Computed values

Compound; Symmetry; System; experiment; Method; Remark; Result
SrRuO3; C2/m; -; SrRuO3 (Pnma): bulk modulus = 171.5 GPa (polycrystal, speeds of sound); r2SCAN; -; K0 132 GPa
Cu2NiO3; I4/mmm; -; -; r2SCAN; -; K0 141 GPa
Sc3GaTe2; C2/m; -; -; r2SCAN; -; K0 64 GPa
AuCu3-type YTl3; Pm-3m; -; -; vdW-DF3-opt2; -; "DOS near EF (about ±0.2 eV) 0.530 states/eV per atom; average electron speed at the Fermi level 6.613 10⁵ m/s"
Ti3Ni4; R-3; Bi substituting for Ti, 1 in 12; -; HSE06; doubtful: the cells may differ in a second way, such as a distortion that only some of them made, so their differences needn't come from the stated change; substitutional energy 0.75 eV
C5H8N6O; P-1; -; -; r²SCAN+rVV10; -; "2p orbital population per N atom (occupied states) 3.8; normalized first moment of the occupied N 2p projected density of states about the VBM -5.01 eV"
In4Al2AsSb5; P3m1; (0001) biaxial strain, ε = -1%; -; HISS; -; calculated Eg 0.60 eV
HfTaGaC; P-3m1; +1% biaxial strain in the (11-20) plane; -; PET-MAD-S 1.6 (machine-learned potential); -; atomic volume 15.4 Å3/atom
HgCdTeSe; R3m; -; -; QSGW; -; calculated Eg 0.66 eV
Fm-3m NaCl(100) on Fm-3m LiF(100); -; -; -; r²SCAN+rVV10 with HSE06 band edges; -; "barrier height for holes going from NaCl to LiF 2.48 eV; barrier height for electrons going from LiF to NaCl -2.69 eV"
ZrCuGe2; P4/nmm; -; -; r2SCAN; -; "one-dimensional r.m.s. amplitude of vibration of zirconium atoms at 298 K 0.064 Å; one-dimensional r.m.s. amplitude of vibration of copper atoms at 298 K 0.083 Å; one-dimensional r.m.s. amplitude of vibration of germanium atoms at 298 K 0.075 Å"
YbBi2O4Br; P4/mmm; -; -; r²SCAN shifted to the HSE06 gap; -; "static index of refraction (electronic only) 2.19; high-frequency dielectric constant 4.77; refractive index at 589 nm 2.25; long-wavelength Δn 0.081; birefringence at 589 nm 0.088; threshold energy for direct absorption of 1 per micrometer 3.43 eV"